Computed values

Within HSE03, Cu$_{2}$Au$_{2}$Ag [C2/c] is found to have a volume of 16 Å³/atom. Y$_{2}$RuSi$_{2}$ [P4/mbm] was studied in r²SCAN, where its volume equals 19 Å³/atom. Within r²SCAN, La$_{4}$CoCu$_{3}$ [P4/mmm] is found to have a volume of 24 Å³/atom. rock-salt BaTe was studied in HSE06+D3, where its volume equals 41 Å³/atom. In experiments on it, the volume is 42.62 Å³/atom (diffraction). Ca$_{3}$BiAs [Pmmn] was studied in r2SCAN+rVV10, where its volume equals 30 Å³/atom. Within MACE-MPA-0 (machine-learned potential), Cd$_{3}$ZnSSe$_{3}$ [P3m1] (-0.75% uniaxial strain along [1-100]) is found to have a volume of 27 Å³/atom. Within HSE, AgAlO$_{2}$ [P3m1] is found to have a volume of 11 Å³/atom. When AgAlO2 (P63/mmc) is measured, the volume is 11.09 Å³/atom (diffraction). BaHBrCl [Pm] was studied in r2SCAN+SOC, where its volume equals 27 Å³/atom. La$_{3}$Al$_{4}$Ge$_{4}$ [C2/m] was studied in r²SCAN, where its volume equals 23 Å³/atom. Within r²SCAN, Zr$_{4}$AgAu [P4/mmm] is found to have a volume of 21 Å³/atom. C$_{12}$H$_{8}$N$_{2}$O$_{4}$S$_{3}$ [P$\bar{1}$] was studied in r2SCAN+rVV10, where its volume equals 11 Å³/atom. BaAuSn$_{3}$ [I4mm] was studied in optB86b-vdW, where its volume equals 28 Å³/atom. As measured, it has a volume of 27.75 Å³/atom (293 K, diffraction). Mo$_{2}$GaC MAX phase [P6$_{3}$/mmc] was studied in PET-OMat-S (machine-learned potential), where its volume equals 13 Å³/atom. Within LDA, elpasolite Cs$_{2}$NaInBr$_{6}$ is found to have a volume of 32 Å³/atom. wurtzite BeO [P63mc] (+1% uniaxial strain along [1-100]) was studied in GGA-PBEsol, where its volume equals 7 Å³/atom. As measured, unstrained BeO (P63mc) has a volume of 6.90 Å³/atom (diffraction). Within rev-vdW-DF2, Y$_{2}$O$_{2}$(CN$_{2}$) [P$\bar{3}$m1] is found to have a volume of 14 Å³/atom. Within MACE-MPA-0 (machine-learned potential), TlScF$_{6}$ [R$\bar{3}$] (at 15 GPa) is found to have a volume of 12 Å³/atom. Within r²SCAN, Hf5Ir6Zn [Immm] is found to have a volume of 17 Å³/atom. Within LDA, AlPd$_{2}$Cu [P4/mmm] is found to have a volume of 13 Å³/atom. HfMoV4 [F-43m] was studied in HSE, where its volume equals 15 Å³/atom. MnRh$_{3}$ [Pmmn] was studied in r²SCAN, where its volume equals 14 Å³/atom. Y2Ir5GaB2 [P4/mbm] was studied in r²SCAN, where its volume equals 14 Å³/atom. Y$_{3}$BiO$_{7}$ [Cmcm] was studied in SevenNet-0 (machine-learned potential), where its volume equals 14 Å³/atom. BaZrN2 [P4/nmm] was studied in HSE, where its volume equals 18 Å³/atom. SC16 GaAs [Pa$\bar{3}$] (+0.75% biaxial strain in the (111) plane) was studied in HISS, where its volume equals 21 Å³/atom. In the lab, unstrained GaAs (F-43m) shows a volume of 22.59 Å³/atom (diffraction). CaTi(PO4)2 [P-3m1] was studied in r²SCAN, where its volume equals 12 Å³/atom. Within r2SCAN+U, Ni3Nb(PO4)4 [Pm] is found to have a volume of 11 Å³/atom. Within GGA-PBEsol, BaY [Cmmm] is found to have a volume of 40 Å³/atom. Within r²SCAN, Co$_{4}$AlN$_{5}$ [I$\bar{4}$] is found to have a volume of 10 Å³/atom. Within r2SCAN+U, Ba$_{5}$Ti$_{4}$MoO$_{15}$ [Cmmm] is found to have a volume of 13 Å³/atom. A-site-ordered perovskite LaCu$_{3}$Mn$_{4}$O$_{12}$ was studied in r2SCAN+U, where its volume equals 10 Å³/atom. Within r2SCAN+SOC, HfZn$_{3}$ [I4/mmm] is found to have a volume of 16 Å³/atom.